Measured properties

When Zn (P63/mmc, polycrystal, 293 K) is measured, the resistivity is 5.9 μΩ cm.